{"formula": "orthorhombic Y7C2Bi3", "sg": "Cmmm", "xc": "r2SCAN+rVV10", "EFG tensor eigenvalue Vzz for C [×10²¹ V/m²]": -0.44, "EFG asymmetry parameter η at the C site": 0.83}
{"formula": "gamma-TiCu", "sg": "P4/nmm", "xc": "HISS", "remark": "without LO-TO splitting", "maximum zone-center phonon frequency (no LO-TO splitting) [cm^-1]": 331}
{"formula": "tetragonal Sr5Cd", "sg": "P4/mmm", "xc": "LDA", "DOS near EF (about ±0.2 eV) [states/eV per atom]": 0.989}
{"formula": "orthorhombic ScTi2Pd2In3", "sg": "Amm2", "xc": "r²SCAN", "free-carrier plasma frequency [eV]": 3.26, "RMS Fermi velocity [×10⁵ m/s]": 3.44, "resistivity–mean free path product (ρλ) [×10⁻¹⁶ Ω m²]": 17.6, "minimum plasma energy ħω_p [eV]": 2.32, "maximum plasma energy ħω_p [eV]": 4.37, "ρ0λ along the best axis [×10⁻¹⁶ Ω m²]": 11.3}
{"formula": "monoclinic Pt10InSn", "sg": "C2/m", "xc": "PET-MAD-S 1.6 (machine-learned potential)", "transverse sound velocity vt of the polycrystalline aggregate [km s⁻¹]": 1.511, "Debye temperature ΘD from the average sound velocity [K]": 202.1}
{"formula": "orthorhombic MgZrCu3", "sg": "Cmcm", "xc": "r²SCAN", "maximum ρλ over the transport axes [×10⁻¹⁶ Ω m²]": 16.8}
{"formula": "cubic HfNiCuIn", "sg": "F-43m", "xc": "LDA", "DOS near EF (about ±0.2 eV) [states/eV per atom]": 0.400, "average Fermi velocity [10⁵ m/s]": 4.540}
{"formula": "tetragonal Na2InGaS4", "sg": "I-4", "xc": "r2SCAN+D3(BJ)", "total (electronic + ionic) dielectric constant": 7.7}
{"formula": "Zn(AsF6)2", "sg": "P-1", "case": "holes", "xc": "r2SCAN+SOC", "remark": "The holes are so heavy that they may hop rather than move in bands, which the calculation assumes", "S at carrier concentration 1e+18 cm⁻³ and T = 900 K [μV/K]": 894, "S at carrier concentration 1e+19 cm⁻³ and T = 900 K [μV/K]": 696, "S at carrier concentration 1e+20 cm⁻³ and T = 900 K [μV/K]": 497, "S at carrier concentration 1e+21 cm⁻³ and T = 900 K [μV/K]": 299}
{"formula": "Sr2RuGa", "sg": "R3m", "case": "at 1.5 GPa", "xc": "OFR2", "computed band gap [eV]": 0.00}
{"formula": "triclinic SrAu3Sb2", "sg": "P-1", "xc": "r2SCAN+rVV10", "density of states at the Fermi level with spin-orbit coupling [per eV per atom]": 0.17}
{"formula": "tetragonal TiRu5Si4(101) slab", "sg": "P4/mmm", "case": "11.5 Å film", "xc": "GAM", "work function Φ [eV]": 4.18}
{"formula": "monoclinic BaPd3Au9", "sg": "C2/m", "xc": "r²SCAN", "reflectance (λ = 450 nm) [%]": 48, "reflectance (λ = 550 nm) [%]": 50, "reflectance (λ = 633 nm) [%]": 55, "reflectance (λ = 650 nm) [%]": 55}
{"formula": "monoclinic Fe4Co5Ge(201) slab", "sg": "C2/m", "xc": "r²SCAN", "surface formation energy [J/m^2]": 2.46}
{"formula": "rhombohedral Ca2Pt3Sn", "sg": "R-3m", "xc": "r²SCAN", "average volume of calcium atoms by Bader partitioning [Å^3]": 13.3, "average volume of platinum atoms by Bader partitioning [Å^3]": 24.4, "average volume of tin atoms by Bader partitioning [Å^3]": 19.8}
{"formula": "stannite Cu2HgGeS4", "case": "-2.25% uniaxial strain along [110], other dimensions held", "xc": "r²SCAN", "elastic strain energy [meV per atom]": 4.164, "uniaxial stress (tension positive) [GPa]": -3.014}
{"formula": "Bi4O7", "sg": "P-1", "xc": "r²SCAN", "volume [Å³/atom]": 15.6, "experimental value": "volume 15.47 Å³/atom (diffraction)"}
{"formula": "rhombohedral AgBi2RuO6", "sg": "R3", "xc": "r²SCAN", "largest local spin moment inside an integration sphere [Bohr magnetons]": 1.40}
{"formula": "RuBiO4", "sg": "P21/c", "case": "(001) surface, 3.7 Å film", "xc": "HSE", "work function Φ [eV]": 5.34}
{"formula": "Y2Ni3GaSi4", "sg": "P-4m2", "xc": "r²SCAN", "g(EF) [per eV per atom]": 0.30}
{"formula": "B1 GdN", "xc": "r2SCAN0", "formation enthalpy [eV/atom]": -1.75, "experimental value": "formation enthalpy -331 kJ/mol, or -1.72 eV/atom (rock salt)"}
{"formula": "rhombohedral BiSb3S3", "sg": "R-3m", "case": "-2% biaxial strain in the (0001) plane", "xc": "r²SCAN", "DOS near EF (about ±0.4 eV) [states/eV per atom]": 0.087}
{"formula": "cubic CaTiO3", "sg": "Pm-3m", "xc": "r²SCAN", "modulus of rigidity [GPa]": 117, "tensile modulus [GPa]": 291, "experimental value": "CaTiO3 (perovskite, Pnma): shear modulus 104 GPa"}
{"formula": "monoclinic Y2ThRu6", "sg": "C2/m", "xc": "r²SCAN", "mass per unit volume [g/cm³]": 10.42, "cohesive energy [eV/atom]": 6.07, "electronic DOS g(EF) [per eV per atom]": 0.777}
{"formula": "C12H8MnN4S2", "sg": "C2/c", "case": "(110) surface, ending in 2 H (out of C3H2NS) over 2 C, C2H2, CNS, H, H, CH, C3NS (out of C3H2NS) and C, from the bulk band edges", "xc": "r2SCAN+rVV10", "surface electron affinity [eV]": 2.67}
{"formula": "orthorhombic Ni2PdSi", "sg": "Cmcm", "xc": "phonons alone in r2SCAN, at 300 K", "electron mean free path λ at 300 K (r2SCAN, with any SOC correction) [nm]": 9.8, "electron-phonon resistivity ρe-ph at T = 300 K [uOhm cm]": 11.10}
{"formula": "rock salt CaS(210) slab", "case": "top layer a half-occupied layer of CaS, then CaS, from the bulk band edges", "xc": "r²SCAN", "surface electron affinity [eV]": 2.32}
{"formula": "film of ScB12(110) [Fm-3m] on LuNiSb(110) [F-43m]", "xc": "r2SCAN+rVV10 with HSE06 band edges", "remark": "this method failed a lab check: a barrier's change between two metals on one substrate", "n-type Schottky barrier height [eV]": 0.395, "p-type Schottky barrier height [eV]": -0.0511}
{"formula": "hexagonal Ti3Sn", "case": "+1.5% uniaxial strain along [0001]", "xc": "PET-MAD-S 1.6 (machine-learned potential)", "elastic strain energy [meV per atom]": 1.980, "uniaxial stress (tension positive) [GPa]": 2.373}
{"formula": "Sr3SnO(110) [Pm-3m] on ZnSe(110) [F-43m]", "xc": "r2SCAN+rVV10", "remark": "this method failed a lab check: work of separation", "work of separation [J/m^2]": 1.12}
{"formula": "monoclinic Ba4PdAg2", "sg": "C2/m", "xc": "r²SCAN", "mean atoms-in-molecules (AIM) charge on Ba [e]": 0.93, "mean atoms-in-molecules (AIM) charge on Pd [e]": -1.64, "mean atoms-in-molecules (AIM) charge on Ag [e]": -1.04}
{"formula": "triclinic C7H16AgN3O4", "sg": "P-1", "xc": "r2SCAN+rVV10", "energy above hull (E_hull) [meV per atom]": 281, "cohesive energy [eV/atom]": 4.15, "mass per unit volume [g/cm³]": 2.11}